DFT results

formula  space group  system  lab value  theory  remark  result
Sc2LiAgTe4  Ima2  -  -  r²SCAN0  -  computed smallest direct gap 1.961 eV
BiScS2  -  (010) surface slab, approximately 7 Å in thickness, {11-20}-oriented in the parent hexagonal frame, lanthanum in place of the outermost scandium  -  DFT-HSE06  doubtful: the cells may differ in a second way, such as a distortion that only some of them made, so their differences needn't come from the stated change  computed smallest direct gap 0.401 eV
KAt  Fm-3m  (110) surface, 12.7 Å film  -  DFT-HSE06  -  computed smallest direct gap 3.581 eV
ordered Ga0.5Al0.5N  No. 8  uniaxial [100] strain of +2.25%  -  DFT-r2SCAN  -  computed smallest direct gap 3.338 eV
HRhS2  No. 31  biaxially strained by +1.6% in the (010) plane, cell otherwise fixed  -  r²SCAN+D3(BJ)  -  computed smallest direct gap 0.650 eV
MoLuN3  No. 40  -  -  DFT-HSE06  -  computed smallest direct gap 2.476 eV; hole mass (harmonic mean over directions) 0.778 m_e; median energy of the optical transitions 6.066 eV
potassium lanthanum sulfide (KLaS2)  No. 166  -  -  HSE12s  -  computed smallest direct gap 3.801 eV
alpha-VBiPbO5  -  -  -  DFT (LDA)  -  computed smallest direct gap 2.809 eV
CO2  P42/mnm  at 2 GPa  -  PBEsol+D3  -  computed smallest direct gap 7.229 eV
Al3GaBAs5  No. 160  (0001)-plane biaxial strain: -2.25%  -  DFT-HSE06  -  computed smallest direct gap 1.052 eV; energy relative to the unstrained cell 12.22 meV/atom; mean in-plane stress, positive in tension -4.262 GPa
Sb2S2Se  No. 166  (0001)-plane biaxial strain: -1.5%  Sb2S2Se (alloy, Pnma): band gap = 1.42 eV (film, optical transmission)  rVV10  -  computed smallest direct gap 0.350 eV
Li3H3I2ClBr3  No. 8  -  -  DD-r²SCANH+SOC  -  computed smallest direct gap 6.823 eV
ordered In0.2Ga0.8P  No. 160  uniaxial [0001] strain of -1%  -  DFT-HSE06  -  computed smallest direct gap 1.966 eV
Zn2GeSiP4  No. 121  in the unit cell of Zn2GeSiAs4  -  HISS+SOC  -  computed smallest direct gap 1.194 eV
ordered Sn1.5Si1.5N4  No. 5  uniaxial [001] strain of +1.5%  -  evGW0@r²SCAN  -  computed smallest direct gap 3.139 eV
B2NP  No. 26  biaxially strained by +3.6% in the (001) plane, cell otherwise fixed  -  TASK  -  computed smallest direct gap 1.284 eV
Ga2MgSiN4  No. 121  (001)-plane biaxial strain: +3%  -  MVS  -  computed smallest direct gap 3.568 eV
BeHgCd2S4  R3m  -  -  DFT-HSE06  -  computed smallest direct gap 1.746 eV; hole mass (harmonic mean over directions) 0.424 m_e; shear modulus (Hill average) 16.68 GPa; Young's modulus (Hill average) 45.99 GPa; elastic constant C11 76.06 GPa; elastic constant C12 52.13 GPa
C4Cl4S3  No. 2  (001)-plane biaxial strain: -1.5%  -  DFT (LDA)  -  computed smallest direct gap 1.767 eV
MgIn2SiO6  R-3  on the lattice of MgY2SiO6  -  optB88-vdW  -  computed smallest direct gap 2.129 eV
NbHfBaNaO6  No. 216  -  -  HSE06@PBE  -  computed smallest direct gap 4.357 eV
Sn2GeSiO6  No. 146  -  -  SCAN+rVV10  -  computed smallest direct gap 3.274 eV
C13H6S12  No. 2  -  -  HSE06+D3(BJ)  -  computed smallest direct gap 2.029 eV
Al3GaPAs3  No. 38  (001)-plane biaxial strain: +3%  -  GLLB-SC  -  computed smallest direct gap 1.561 eV
PtSn2S6  No. 12  (001)-plane biaxial strain: -1%  -  DD-r²SCANH  -  computed smallest direct gap 2.509 eV
BaAsH  No. 160  -  -  r²SCAN0  -  computed smallest direct gap 2.738 eV
Ag4CaSrGe2S8  No. 16  -  -  DFT-HSE06  -  computed smallest direct gap 1.335 eV
Na4GaBr5  I4/m  -  -  r²SCAN0  -  computed smallest direct gap 4.713 eV
SnZn4SSe4  R3m  -  -  DFT-HSE06  -  computed smallest direct gap 1.368 eV; hole mass (harmonic mean over directions) 0.444 m_e
Mg2Al2S3Te2  P-3m1  sheet, 1 layer  -  HSE06+D3  -  computed smallest direct gap 3.886 eV
magnesium germanium phosphide (MgGeP2)  No. 115  -  MgGeP2 (sphalerite, F-43m): band gap = 2.0 eV  EV93  -  computed smallest direct gap 0.750 eV
SnZrS2Se2  No. 8  -  -  HISS  -  computed smallest direct gap 1.354 eV